Simulation summary

Experimentally, CuInSe2 (I-42d) has a longitudinal speed of sound of 3.77 km/s (diamond-like, literature experiment), a transverse speed of sound of 2.1 km/s (diamond-like, literature experiment) and a Debye temperature of 221.9 K (chalcopyrite). At the PBE+D3 level, chalcopyrite CuInSe₂ shows a compressional wave velocity vp of 3.94 km s⁻¹, a shear wave velocity of 1.93 km s⁻¹ and a characteristic Debye temperature Θ of 219 K. According to DFT-r2SCAN, Ba4BiSbO (space group I4mm) (remark: signs depend on the cell's orientation) has a nonlinear optical coefficient d33 of 49.1 pm/V and a nonlinear optical coefficient d31 of -15.6 pm/V. As measured, C22H8S6 (P-1) has a volume of 12.17 Å³/atom (298 K, diffraction). At the HSE06+D3 level, C₂₂H₈S₆ (space group P1̄) shows a volume per atom of 12.5 Å³ per atom. According to DFT-HSE06, CaFe2Si4O12 (space group C2) has a computed electronic band gap of 4.09 eV. According to DFT (LDA), the (110) face of CdCN₂ (space group I4̄2d) (13.8 Å film) has a surface electron affinity of 4.20 eV. According to r2SCAN with HSE06 band edges, a V_{O} center in ordered Ba₀.₂₅Sr₀.₇₅TiO₃ (space group I4mm) (site 8c at 0.25 0.25 0.51) (remark: further charges may be stable; By its imaginary polar vibration the perfect crystal would distort at 0 K, and these numbers are for the undistorted form) has an unpaired electron count at charge +2 of 0.00 and an unpaired electron count at charge +1 of 1. At the DFT-r2SCAN level, Mg₃GeN₃ (space group R3̄) shows a lowest zone-centre optic mode frequency (negative when imaginary) of 130.9 cm-1, a mean κ_lat (T = 300 K) of 5.355 W/m-K, a lattice thermal conductivity perpendicular to the c axis at 300 K of 5.665 W/m-K and an isotopically pure lattice thermal conductivity κ_pure at 300 K, averaged over x, y and z of 5.392 W/m-K. According to DFT-r2SCAN, MgMnSe₂ (space group P4/mmm) has an energy above the convex hull of 26 meV per atom, a cohesive energy per atom of 3.68 eV per atom and a density of 4.87 g/cm^3. At the r2SCAN with HSE06 band edges level, a F_{O} center in BaMgTe₂O₇ (space group Ama2) (site 8c at 0.01 0.34 0.81, in the growth that favours it most) shows a formation energy with the Fermi level at midgap of 0.16 eV. According to DFT-r2SCAN, Cs2Ag2TiSe4 (space group C222) has an electron band mass of 0.87 mₑ. According to SevenNet-l3i5 (machine-learned potential), AgCuBr6 (space group R-3) (remark: doubtful: it relaxed to a cell whose proportions differ from the given one's by over 8%; without LO-TO splitting) has a highest Γ-point phonon frequency of 191 cm-1. According to DFT-r2SCAN, Ge₅C₃ (space group R3m) has a ΔHf of 0.48 eV per atom.